Simulation summary

- Y7FeCl12 [#148]: r²SCAN+rVV10 hydrostatic pressure coefficient of the energy gap 31.0 meV/GPa, calculated volume deformation potential of the band gap a_V -0.57 eV, bulk modulus (K) 18.5 GPa
- K4W2O6S2·3H2O [C2/c]: r²SCAN hydrostatic pressure coefficient of the energy gap -9.2 meV/GPa, calculated volume deformation potential of the band gap a_V 0.21 eV, calculated V(∂E_g^dir/∂V) -0.09 eV, bulk modulus (K) 23.1 GPa
- Sr4SiAs4 [#137]: r²SCAN+rVV10 hydrostatic pressure coefficient of the energy gap -27.6 meV/GPa, calculated volume deformation potential of the band gap a_V 1.32 eV, calculated V(∂E_g^dir/∂V) 1.32 eV, bulk modulus (K) 47.9 GPa
- Li5GaS4 [P21/m]: r²SCAN hydrostatic pressure coefficient of the energy gap -43.3 meV/GPa, calculated volume deformation potential of the band gap a_V 1.53 eV, calculated V(∂E_g^dir/∂V) -0.69 eV, bulk modulus (K) 35.3 GPa
- Mg2CdZn2Te5 [#119]: r²SCAN+rVV10 hydrostatic pressure coefficient of the energy gap 85.1 meV/GPa, calculated volume deformation potential of the band gap a_V -3.75 eV, calculated V(∂E_g^dir/∂V) -3.75 eV, bulk modulus (K) 44.0 GPa
- SrNiCr2O8 [#148]: r²SCAN+U hydrostatic pressure coefficient of the energy gap -20.3 meV/GPa, calculated volume deformation potential of the band gap a_V 1.24 eV, calculated V(∂E_g^dir/∂V) 1.03 eV, volume dependence of the magnetic moment, ∂ln m/∂ln V -0.01, bulk modulus (K) 61.1 GPa
- Ruddlesden-Popper Rb3Cd2Cl7: r²SCAN+rVV10 hydrostatic pressure coefficient of the energy gap 49.2 meV/GPa, calculated volume deformation potential of the band gap a_V -1.41 eV, calculated V(∂E_g^dir/∂V) -3.30 eV, bulk modulus (K) 28.6 GPa
- Cs2Mg(SCN)4·2H2O [C2/c]: r²SCAN+rVV10 hydrostatic pressure coefficient of the energy gap -74.1 meV/GPa, calculated volume deformation potential of the band gap a_V 1.41 eV, calculated V(∂E_g^dir/∂V) 1.45 eV, bulk modulus (K) 19.1 GPa
- AgCrF4 [P21/c]: r²SCAN+U hydrostatic pressure coefficient of the energy gap 19.8 meV/GPa, calculated volume deformation potential of the band gap a_V -1.06 eV, calculated V(∂E_g^dir/∂V) -1.15 eV, volume dependence of the magnetic moment, ∂ln m/∂ln V 0.02, bulk modulus (K) 53.5 GPa
- Mg2SnNb2O8 [#15]: r²SCAN hydrostatic pressure coefficient of the energy gap -54.8 meV/GPa, calculated volume deformation potential of the band gap a_V 6.08 eV, calculated V(∂E_g^dir/∂V) 6.06 eV, bulk modulus (K) 111 GPa
- La2YScO6 [#14]: r²SCAN hydrostatic pressure coefficient of the energy gap 10.6 meV/GPa, calculated volume deformation potential of the band gap a_V -1.64 eV, calculated V(∂E_g^dir/∂V) -1.91 eV, bulk modulus (K) 155 GPa
- RbDy2CuSe4 [Cmcm]: r²SCAN+rVV10 (remark: 4f levels left out) hydrostatic pressure coefficient of the energy gap -40.3 meV/GPa, calculated volume deformation potential of the band gap a_V 2.13 eV, calculated V(∂E_g^dir/∂V) 1.41 eV, bulk modulus (K) 52.9 GPa
- Pb4P6N12S [I-43m]: r²SCAN hydrostatic pressure coefficient of the energy gap -16.5 meV/GPa, calculated volume deformation potential of the band gap a_V 2.56 eV, bulk modulus (K) 155 GPa
- C4H6CdClN2O4P [#2]: r²SCAN+rVV10 hydrostatic pressure coefficient of the energy gap -63.6 meV/GPa, calculated volume deformation potential of the band gap a_V 1.51 eV, bulk modulus (K) 23.8 GPa
- NaFeP2O7 [#14]: r²SCAN+U hydrostatic pressure coefficient of the energy gap 37.0 meV/GPa, calculated volume deformation potential of the band gap a_V -2.89 eV, calculated V(∂E_g^dir/∂V) -2.81 eV, volume dependence of the magnetic moment, ∂ln m/∂ln V 0.00, bulk modulus (K) 78.1 GPa
- monazite-type CaSO4 [P21/c]: r²SCAN hydrostatic pressure coefficient of the energy gap 86.8 meV/GPa, calculated volume deformation potential of the band gap a_V -6.53 eV, calculated V(∂E_g^dir/∂V) -6.53 eV, bulk modulus (K) 75.3 GPa [measured: CaSO4 (anhydrite, Cmcm): bulk modulus = 56.1 GPa]
- BaCa2Se3 [#164]: r²SCAN+rVV10 hydrostatic pressure coefficient of the energy gap -47.7 meV/GPa, calculated volume deformation potential of the band gap a_V 2.31 eV, calculated V(∂E_g^dir/∂V) 1.93 eV, bulk modulus (K) 48.3 GPa
- cerium sulfide iodide [#61]: r²SCAN+rVV10 hydrostatic pressure coefficient of the energy gap -8.5 meV/GPa, calculated volume deformation potential of the band gap a_V 0.37 eV, calculated V(∂E_g^dir/∂V) 0.26 eV, volume dependence of the magnetic moment, ∂ln m/∂ln V 0.07, bulk modulus (K) 43.4 GPa
- NaBaZrF7 [#62]: r²SCAN hydrostatic pressure coefficient of the energy gap 2.0 meV/GPa, calculated volume deformation potential of the band gap a_V -0.10 eV, calculated V(∂E_g^dir/∂V) -0.17 eV, bulk modulus (K) 52.1 GPa
- aluminum monoxycarbide [#166]: r²SCAN hydrostatic pressure coefficient of the energy gap 19.3 meV/GPa, calculated volume deformation potential of the band gap a_V -3.93 eV, calculated V(∂E_g^dir/∂V) -3.93 eV, bulk modulus (K) 204 GPa
- RbMnF4 [#14]: r²SCAN+U hydrostatic pressure coefficient of the energy gap -78.6 meV/GPa, calculated volume deformation potential of the band gap a_V 3.24 eV, calculated V(∂E_g^dir/∂V) 3.58 eV, volume dependence of the magnetic moment, ∂ln m/∂ln V 0.04, bulk modulus (K) 41.2 GPa [measured: bulk modulus = 49 GPa (powder, 295 K, energy-dispersive X-ray diffraction under pressure)]
- Y2NiF8 [C2/m]: r²SCAN+U hydrostatic pressure coefficient of the energy gap 10.1 meV/GPa, calculated volume deformation potential of the band gap a_V -0.97 eV, calculated V(∂E_g^dir/∂V) -0.98 eV, volume dependence of the magnetic moment, ∂ln m/∂ln V -0.02, bulk modulus (K) 95.5 GPa
- hexagonal perovskite Ba3MgSb2O9: r²SCAN hydrostatic pressure coefficient of the energy gap 63.8 meV/GPa, calculated volume deformation potential of the band gap a_V -7.08 eV, calculated V(∂E_g^dir/∂V) -7.08 eV, bulk modulus (K) 111 GPa
- GaAl7O12 [#148]: r²SCAN hydrostatic pressure coefficient of the energy gap 48.6 meV/GPa, calculated volume deformation potential of the band gap a_V -12.3 eV, bulk modulus (K) 254 GPa
- TlFe2S2 [#63]: r²SCAN hydrostatic pressure coefficient of the energy gap -7.3 meV/GPa, calculated volume deformation potential of the band gap a_V 0.33 eV, calculated V(∂E_g^dir/∂V) 1.40 eV, volume dependence of the magnetic moment, ∂ln m/∂ln V 0.22, bulk modulus (K) 45.8 GPa
- cobalt antimony sulfide [#198]: r²SCAN hydrostatic pressure coefficient of the energy gap 0.4 meV/GPa, calculated volume deformation potential of the band gap a_V -0.05 eV, calculated V(∂E_g^dir/∂V) -0.09 eV, bulk modulus (K) 119 GPa
- SrCaTiO4 [#107]: r²SCAN hydrostatic pressure coefficient of the energy gap 12.3 meV/GPa, calculated volume deformation potential of the band gap a_V -1.81 eV, bulk modulus (K) 147 GPa
- Ca2SiF8 [C2/m]: r²SCAN hydrostatic pressure coefficient of the energy gap 72.4 meV/GPa, calculated volume deformation potential of the band gap a_V -5.54 eV, calculated V(∂E_g^dir/∂V) -5.54 eV, bulk modulus (K) 76.5 GPa
- CuZn2TeO6 [#14]: r²SCAN hydrostatic pressure coefficient of the energy gap 11.8 meV/GPa, calculated volume deformation potential of the band gap a_V -1.50 eV, calculated V(∂E_g^dir/∂V) -1.43 eV, volume dependence of the magnetic moment, ∂ln m/∂ln V 0.01, bulk modulus (K) 127 GPa
- Na2CeSb2Se6 [#12]: r²SCAN+rVV10 hydrostatic pressure coefficient of the energy gap -4.8 meV/GPa, calculated volume deformation potential of the band gap a_V 0.14 eV, calculated V(∂E_g^dir/∂V) 0.17 eV, bulk modulus (K) 29.3 GPa
- Li4NiRuO6 [C2]: r²SCAN+U hydrostatic pressure coefficient of the energy gap 3.1 meV/GPa, calculated volume deformation potential of the band gap a_V -0.34 eV, calculated V(∂E_g^dir/∂V) -0.23 eV, volume dependence of the magnetic moment, ∂ln m/∂ln V 0.28, bulk modulus (K) 112 GPa
- zircon-type YAsO4 [I41/amd]: r²SCAN hydrostatic pressure coefficient of the energy gap 40.9 meV/GPa, calculated volume deformation potential of the band gap a_V -5.59 eV, calculated V(∂E_g^dir/∂V) -5.59 eV, bulk modulus (K) 137 GPa [measured: bulk modulus = 142 GPa (zircon, powder, 300 K, high-pressure XRD)]